{"formula": "Ti11Se4", "sg": "No. 12", "xc": "r²SCAN", "rms displacement along one axis at 0 K (Ti) [Å]": 0.043, "rms displacement along one axis at 0 K (Se) [Å]": 0.036}
{"formula": "AlW3N5", "sg": "No. 31", "xc": "r²SCAN", "volume [Å³ per atom]": 10}
{"formula": "Hf3SeS5", "sg": "No. 146", "measured": "Hf3SeS5 (alloy, P-3m1): band gap 1.73 eV (300 K, optical absorption edge)", "xc": "HSE06+D3(BJ)", "calculated smallest direct gap [eV]": 2.220, "hole mass (harmonic mean over directions) [m_e]": 0.573}
{"formula": "Au4GaSn", "sg": "C2/m", "xc": "r²SCAN", "states at the Fermi level per eV per atom of its element (Au 5d)": 0.11, "states at the Fermi level per eV per atom of its element (Ga 4s)": 0.14, "states at the Fermi level per eV per atom of its element (Ga 4p)": 0.44, "states at the Fermi level per eV per atom of its element (Sn 5s)": 0.11, "states at the Fermi level per eV per atom of its element (Sn 5p)": 0.62}
{"formula": "Er5O4(SeO3)2Cl3", "sg": "No. 12", "xc": "r²SCAN", "nearest neighbours (Se–O) [Å]": 1.65, "nearest neighbours (Er–O) [Å]": 2.15, "nearest neighbours (Er–Cl) [Å]": 2.78}
{"formula": "Be3N2", "sg": "No. 206", "case": "p-type transport", "xc": "HSE06+SOC", "highest power factor over relaxation time (300 K) [×10¹⁰ W/(m K² s)]": 23, "highest power factor over relaxation time (600 K) [×10¹⁰ W/(m K² s)]": 58, "highest power factor over relaxation time (900 K) [×10¹⁰ W/(m K² s)]": 90}
{"formula": "MgCrSe2", "sg": "P4/mmm", "xc": "r²SCAN", "unscreened plasma energy of free electrons [eV]": 3.43, "lowest plasmon [eV]": 1.60, "width of clear window above plasmon [eV]": 0.65, "sunlight absorbed by an opaque piece [%]": 64, "daylight through a 10 nm film [%]": 87, "width of hyperbolic range [eV]": 0.00}
{"formula": "Mg6IrBi2", "sg": "P-62m", "xc": "r²SCAN", "states at Fermi level with spin-orbit coupling [per eV per atom]": 0.52}
{"formula": "Fe4OF7", "sg": "No. 8", "xc": "r²SCAN+U", "electron density of states mass [m_e]": 18, "effective density of conduction states at 300 K [per cm³]": 1.9e+21, "distance to the next conduction band of its spin [eV]": 0.07, "distance to the conduction bottom of the other spin [eV]": 1.80, "hole mass [m_e]": 45, "hole density of states mass [m_e]": 16}
{"formula": "Cs2Mg3Te4", "sg": "No. 72", "xc": "r²SCAN+rVV10", "bulk modulus [GPa]": 20}
{"formula": "LaAu2In4", "sg": "Pnma", "xc": "r²SCAN", "states at the Fermi level [per eV per atom]": 0.30}
{"formula": "CsBaCO3F", "sg": "P-6m2", "xc": "PBEsol", "static dielectric constant": 9}
{"formula": "K3Pr(PO4)2", "sg": "No. 11", "xc": "r²SCAN", "mean Bader charge (K) [e]": 0.87, "mean Bader charge (Pr) [e]": 2.34, "mean Bader charge (P) [e]": 3.85, "mean Bader charge (O) [e]": -1.58}
{"formula": "SrScRuO6", "sg": "No. 149", "case": "at 300 K", "xc": "r²SCAN", "remark": "metallic, and in good metals electrons carry most of the heat; the lattice part leaves out scattering by electrons, so may be too high", "lattice thermal conductivity within one 100 nm grain (a) [W/(m K)]": 2.1, "lattice thermal conductivity within one 100 nm grain (b) [W/(m K)]": 2.1, "lattice thermal conductivity within one 100 nm grain (c) [W/(m K)]": 1.4}
{"formula": "tetragonal CuGaSe2(110) with a tetragonal TmOI(001) overlayer", "xc": "r²SCAN+rVV10", "work of separation [J/m²]": 0.224, "shortest distance across [Å]": 3.73, "interface dipole [eV]": -0.129}
{"formula": "kesterite Cu2ZnSiSe4", "case": "n-type carriers", "xc": "HSE06+SOC", "highest power factor over relaxation time (with a coefficient of at least 100 microvolt per K, 300 K) [×10¹⁰ W/(m K² s)]": 1.5, "highest power factor over relaxation time (with a coefficient of at least 100 microvolt per K, 600 K) [×10¹⁰ W/(m K² s)]": 4.4}